BLYP gives wurtzite zinc(II) oxide (No. 186) (+1.5% shear, axes [1-100] and [11-20]) (remark: without LO-TO splitting) a highest Γ-point phonon frequency of 514 1/cm. When ZnO (P63mc) is measured, the highest zone-centre phonon is 552 cm⁻¹ (the silent B1 mode, at 10 K, by inelastic neutron scattering, on a single crystal). HSE06 hybrid DFT predicts that Mg3MoP4 (Pmn21) (remark: without LO-TO splitting) has a highest Γ-point phonon frequency of 436 1/cm.